DFT results

| compound | space group | system | functional | result | lab value |
|---|---|---|---|---|---|
| MgZnSn | F-43m | - | GGA-PBEsol | lowest zone-center optical phonon frequency (negative if imaginary) 156.3 cm⁻¹; directionally averaged linear coefficient of thermal expansion (CTE) at 300 K 19.32 ×10⁻⁶ K⁻¹; macroscopic Grüneisen parameter at 300 K 1.726; isobaric heat capacity at 300 K 74.22 J/(mol K); entropy at 298.15 K 111.93 J/(mol K) | - |
| rock-salt PbSe | - | at 6 GPa | GGA-PBE | directionally averaged linear coefficient of thermal expansion (CTE) at 300 K 11.12 ×10⁻⁶ K⁻¹; isobaric heat capacity at 300 K 49.68 J/(mol K); entropy at 298.15 K 94.82 J/(mol K) | PbSe (Fm-3m) at ambient pressure: linear thermal expansion coefficient = 19.4 10⁻⁶/K (295 K), heat capacity = 50.2 J/(mol K) (298.15 K, evaluated compilation), standard entropy = 102.5 J/(mol K) (298.15 K, evaluated compilation) |
| Mg3Tb | Fm-3m, No. 225 | - | PBEsol, quasi-harmonic to first order, at constant pressure, with the electrons' part, if any | constant-pressure heat capacity at 300 K calculated with PBEsol 97.6 J/(mol K) | - |
| Co2SmB2 | I4/mmm, No. 139 | - | PBEsol, harmonic, at constant volume | isochoric heat capacity at T = 298 K from harmonic lattice dynamics (DFT-PBEsol) 96.5 J/(mol K) | - |
| HfNaCsF6 | F-43m, No. 216 | - | a learned potential, harmonic, on a structure that the potential relaxed and DFT didn't | upper edge divided by lower edge of the lowest-frequency gap in the phonon spectrum computed with a machine-learning force field (1 without a gap) 1.31; zero-point vibrational energy (ZPVE) from a machine-learning interatomic potential 42.6 meV/atom; MLIP vibrational entropy S_vib at 298 K 276.3 J/(mol K) | - |
| Nb5B3C | Cmcm, No. 63 | - | PBEsol, quasi-harmonic to first order, at constant pressure, with the electrons' part, if any | constant-pressure heat capacity at 300 K calculated with PBEsol 175.5 J/(mol K) | - |
| GeSi7 | R3m, No. 160 | - | GGA-PBEsol | entropy at 298.15 K 166.40 J/(mol K) | - |
| In2PdLa | Cmcm, No. 63 | element: La | PET-MAD, harmonic (on a structure that the potential relaxed and DFT didn't) | upper edge divided by lower edge of the lowest-frequency gap in the phonon spectrum computed with a machine-learning force field (1 without a gap) 1; zero-point vibrational energy (ZPVE) from a machine-learning interatomic potential 18.1 meV/atom; MLIP vibrational entropy S_vib at 298 K 182.4 J/(mol K); harmonic vibrational heat capacity at T = 298 K using a machine-learning force field (MLFF) 97.6 J/(mol K); lanthanum phonon band centre from a machine-learned interatomic potential 92 cm⁻¹; 1D u_rms (La, 298 K, ML potential) 0.102 angstrom | - |